Calculated properties

Q: What does r2SCAN+rVV10 give for Fe₂OCl₄ (C2/m, monoclinic)?
A: The volume per atom is 20.5 Å^3/atom.

Q: What does r2SCAN+rVV10 give for HgAlS₂ (P1̄, triclinic)?
A: The volume per atom is 23.9 Å^3/atom.

Q: What does r²SCAN give for CsTi₄Hg₄ (Cmmm, orthorhombic)?
A: The K0 is 38 GPa.

Q: What does r²SCAN give for PbOs₂O₄N₂ (C2/m, monoclinic)?
A: The net magnetization is 0.00 μ_B/atom.

Q: What does r²SCAN give for RuCu2Al (F-43m) (on the lattice of NiCu2Al)?
A: The λep is 0.146 and the conduction-electron mean free path at room temperature is 19.81 nm.

Q: What does r²SCAN give for antifluorite Mg2Ge (Fm-3m) (on the lattice of Mg2Si)?
A: The Voigt–Reuss–Hill shear modulus is 51.04 GPa, the E_VRH is 118.8 GPa, the elastic tensor component C11 is 128.7 GPa, the elastic tensor component C12 is 24.00 GPa and the elastic tensor component C44 is 50.20 GPa.
In the lab, unstrained Mg2Ge (Fm-3m) shows a shear modulus of 46.9 GPa (single crystal, isotropic average of measured single-crystal elastic constants), a C11 of 117.9 GPa (sound velocities), a C12 of 23 GPa and a C44 of 46.5 GPa.

Q: What does Boltzmann equation in PET-MAD, on a structure that the potential relaxed and DFT didn't give for OsSbP (P2/m, monoclinic) (temperature: 300)?
A: The average κL at room temperature (MLIP, BTE) is 12.58 W/(m·K), the κL along the highest-κL direction (BTE, MLIP, 300 K) is 15.20 W/(m·K), the lowest directional lattice thermal conductivity at room temperature from the Boltzmann transport equation with a machine-learning interatomic potential is 8.66 W/(m·K), the ratio of maximum to minimum directional lattice thermal conductivity at room temperature from the Boltzmann transport equation with a machine learning interatomic potential is 1.75, the direction-averaged LTC in the isotopically pure limit at room temperature (MLP-based phonon BTE) is 12.71 W/(m·K) and the phonon ⟨Γ/ω⟩ at room temperature (MLIP, BTE) is 0.9 %.

Task: estimate the HSE06@PBE result for GeSiC2 (P-6m2) (+0.75% shear strain between [11-20] and [0001]).
Answer: calculated Eg^dir 2.310 eV

Q: What does PBEsol give for CeOsPN (P4/nmm)?
A: The ρ(300 K) for 8 nm × 8 nm wire is 33.7 micro-ohm cm.

Task: estimate the a learned potential, quasi-harmonic to first order, on a structure that the potential relaxed and DFT didn't result for NaB₃O₅ (P2₁, monoclinic).
Answer: average linear thermal expansion coefficient at room temperature (machine-learning potential) 9.8 ppm/°C, mean αL (ML potential, 300–1000 K) 11.5 ppm/°C, Grüneisen γ (300 K, ML potential) 0.79 and thermal pressure coefficient αK_T at room temperature (MLIP) 1.79 MPa/K

Q: What does r2SCAN+rVV10 give for GeSbO₃Br (R3m, rhombohedral)?
A: The formation energy per atom is -1.33 eV per atom.

Q: What does r2SCAN+rVV10 give for Zn(OH)₂·H₂O (Pna2₁, orthorhombic)?
A: The formation energy per atom is -1.19 eV per atom.

Task: estimate the GW (G0W0 from LDA) result for ZnSe (ε_biax = +2% in the (111) plane).
Answer: calculated bandgap energy 1.57 eV
As measured, unstrained ZnSe (cubic, F-43m) has a band gap of 2.8 eV.

Task: estimate the MACE-MPA-0+D3(BJ) (machine-learned potential) result for LuSi₂TaO₈ (I4̄, tetragonal) (ε_biax = -1.2% in the (001) plane).
Answer: volume per atom 9.7 Å^3/atom

Task: estimate the r2SCAN, of the electrons alone, at long wavelengths result for K₂Lu₂HfO₆ (C2/m, monoclinic).
Answer: birefringence 0.239 and refractive index (RI) 1.808

Q: What does r2SCAN+rVV10 give for Ca₃GeTe₄ (R3m, rhombohedral)?
A: The volume per atom is 31.5 Å^3/atom.

Q: What does LDA give for AlBNAs (R3m, rhombohedral)?
A: The elastic tensor component C33 is 364.5 GPa, the elastic tensor component C44 is 73.17 GPa, the Hill-averaged Poisson ratio is 0.227, the longitudinal wave velocity of the polycrystalline aggregate is 8.340 km s⁻¹, the vt (polycrystal) is 4.954 km s⁻¹ and the θD^el is 710.3 K.

Task: estimate the r²SCAN result for Cs₂TiP₂ (Ibam, orthorhombic).
Answer: mass density 3.52 g/cm^3, signed distance to the hull of all other phases (positive above) -65 meV atom⁻¹ and cohesive energy of the solid 3.39 eV per atom

Task: estimate the PET-OMat-S (machine-learned potential) result for C (Fd-3m) (at 8 GPa).
Answer: volume per atom 5.6 Å^3/atom
Experiment gives C (Fd-3m) at ambient pressure a volume of 5.67 Å³/atom (293 K, diffraction).

Q: What does r2SCAN+rVV10, averaged at 300 K give for BaPb2S3 (Immm)?
A: The average hole effective mass is 0.40 m₀.

Task: estimate the PBE result for I (Pm3̄m, cubic).
Answer: mass density 5.08 g/cm^3, signed distance to the hull of all other phases (positive above) 321 meV atom⁻¹, cohesive energy of the solid 0.99 eV per atom and DOS at EF 1.35 per eV per atom
Experiment gives I (I2 molecular solid, Cmce) a density of 4.93 g/cm³ (298 K). Experiment gives I (orthorhombic, Cmce) a cohesive energy of 1.11 eV per atom.

Q: What does r²SCAN give for LaMnC₂ (Amm2, orthorhombic)?
A: The mass density is 6.18 g/cm^3, the signed distance to the hull of all other phases (positive above) is 4 meV atom⁻¹, the cohesive energy of the solid is 5.89 eV per atom and the DOS at EF is 0.23 per eV per atom.

Task: estimate the PET-OMAD-S+D3(BJ) (machine-learned potential) result for wurtzite GeC (P6₃mc, hexagonal) (under 1.5 GPa pressure).
Answer: volume per atom 11.6 Å^3/atom

Q: What does vdW-DF3-opt2 give for NaLiO (P4/nmm, tetragonal)?
A: The volume per atom is 10.1 Å^3/atom.